Computed values

| compound | symmetry | system | lab value | theory | remark | result |
|---|---|---|---|---|---|---|
| Ac1 Ca2 P4 Pa1 | P2/m | - | - | r2SCAN+rVV10 | - | electron mass (at 2° from [101]) 0.29 m_e; electron mass (along b) 0.37 m_e; electron mass (along [10−1]) 1.8 m_e |
| Sr2InGa2 | P4/mbm | - | - | DFT (r2SCAN) | - | absorption of a small sphere in water (400 to 700 nm) 20 μm²/μm³; absorption of a small sphere in water (700 to 1350 nm) 5.5 μm²/μm³ |
| stannite Cu2HgSiTe4 | - | Hg_Cu center | - | r2SCAN+rVV10 with HSE06 band edges | - | transition level above valence band (+1/0) 0.84 eV; transition level below conduction band (+1/0) 0.01 eV |
| In in place of Si at the interface of MoSi2(110) on Si(111) | - | 1.95×10¹⁴ per cm² | - | DFT (r2SCAN) | the contact is strongly strained; an idealized interface; this method failed its lab check | segregation energy (from the interior of Si) -1.29 eV; segregation energy (from the interior of MoSi2) -2.50 eV; partition energy (inside MoSi2 less inside Si) 1.21 eV |
| Li3 Mn1 O6 Rh1 | C2 | - | - | r2SCAN+U | - | electron density of states mass 8.6 m_e; effective density of conduction states at 300 K 6.4e+20 per cm³; distance to the next conduction band of its spin 0.08 eV; distance to the conduction bottom of the other spin 2.34 eV; hole mass 3.8 m_e; hole density of states mass 6.1 m_e |
| C10H18Cl2CoN6 | P-1 | - | - | r2SCAN+rVV10 | - | calculated band gap 2.0 eV |
| In8 Mg2 Sn1 | P4/mmm | - | - | DFT (r2SCAN) | - | nearest neighbours (In–Sn) 3.14 Å; nearest neighbours (Mg–In) 3.22 Å; nearest neighbours (In–In) 3.23 Å |
| I-42d AgAlSe2(110) on I-42d AgInS2(110), fit 3 | - | - | - | r2SCAN+rVV10 | - | work of separation 0.61 J/m²; shortest distance across 2.30 Å; interface dipole 0.14 eV |
| Al2 Rh5 Sn1 Y2 | P4/mbm | - | - | DFT (r2SCAN) | - | states at the Fermi level per eV per atom of its element (Y 4d) 0.093; states at the Fermi level per eV per atom of its element (Rh 4d) 0.16; states at the Fermi level per eV per atom of its element (Al 3p) 0.082; states at the Fermi level per eV per atom of its element (Sn 5s) 0.040; states at the Fermi level per eV per atom of its element (Sn 5p) 0.14 |
| Al4 Co1 Cu5 | P3m1 | - | - | SevenNet-l3i5 (machine-learned potential) | - | elastic constant C44 39.10 GPa; Poisson's ratio (Hill average) 0.362; longitudinal speed of sound in a polycrystal 5.572 km/s; transverse speed of sound in a polycrystal 2.592 km/s; elastic Debye temperature 366.5 K |
| Al4 As3 In2 P3 | P3m1 | under biaxial strain of +0.75% in the (0001) plane | - | revPBE0 | - | calculated smallest direct gap 2.613 eV |
| Ag1 Cu2 P1 S4 | I-42m | - | - | DFT (r2SCAN) | signs depend on the cell's orientation | electrons' part of the Pockels coefficient (r41) 1.59 pm/V; electrons' part of the Pockels coefficient (r63) 1.58 pm/V |
| K1 O7 P2 Yb1 | P21/c | - | - | DFT (r2SCAN) | - | nearest neighbours (P–O) 1.50 Å; nearest neighbours (Yb–O) 2.17 Å; nearest neighbours (K–O) 2.76 Å |
| sursassite (Mn2Al3Si3O11(OH)3) | - | - | volume = 9.33 Å³/atom (diffraction) | PBE+U | - | volume 9 Å³/atom |
| N4 Te1 W1 Zn4 | I-4 | neutral v_Zn center, Zn-rich | - | DFT (r2SCAN) | - | formation energy 2.4 eV |
| Al2O3 (aluminum oxide) | C2/m | calculated at 300 K | Al2O3 (alumina): thermal conductivity = 35 W/(m K) | DFT (r2SCAN) | - | lattice thermal conductivity 14 W/(m K); isotopically pure lattice thermal conductivity 14 W/(m K); lattice thermal conductivity in 100 nm grains 8.6 W/(m K); lattice thermal diffusivity 5.7 mm²/s; isochoric heat capacity 2.41 MJ/(m³ K); heat capacity weighted anharmonic linewidth percent of frequency 2.2 |
| Sr8RhAu2 | C2/m | - | - | DFT (PBEsol) | - | bulk modulus 23 GPa |
| NF3 (nitrogen(III) fluoride) | R3m | - | - | hybrid DFT (HSE06) | - | calculated band gap 9.0 eV |
| N2 O1 Zr2(101) surface | I4/mmm | thickness t = 11.3 Å | - | DFT (PBEsol) | - | surface electron affinity 3.0 eV |
| Se2 Te1 | C2 | - | - | r2SCAN+rVV10 and r2SCAN | - | elastic constant (C44) 28.9 GPa; elastic constant (C55) 25.3 GPa; elastic constant (C66) 10.8 GPa; elastic constant (C15) 6.8 GPa; elastic constant (C25) -8.4 GPa; elastic constant (C35) 2.8 GPa |
| gamma-diindium triselenide | - | - | bulk modulus = 28.2 GPa (powder, synchrotron X-ray diffraction to 3 GPa) | r2SCAN+rVV10 | - | bulk modulus 28 GPa |
| Ge3 Pt2 Sc2 | Cmcm | - | - | PET-OMat-S (machine-learned potential) | - | shear modulus (Hill average) 39.07 GPa; Young's modulus (Hill average) 105.5 GPa; Poisson's ratio (Hill average) 0.351; longitudinal speed of sound in a polycrystal 4.306 km/s; transverse speed of sound in a polycrystal 2.064 km/s; elastic Debye temperature 263.4 K |
| Ga1 Hg1 In1 Te4 | I-4 | - | - | DFT (r2SCAN) | - | elastic Debye temperature 165.1 K |
| Ca1 Ga4 O7 | Pmn21 | - | - | DFT (r2SCAN) | - | strongest infrared line 596 cm-1; strongest infrared line's intensity 1073 km/mol; total infrared intensity 6509 km/mol; highest polar longitudinal frequency 803 cm-1 |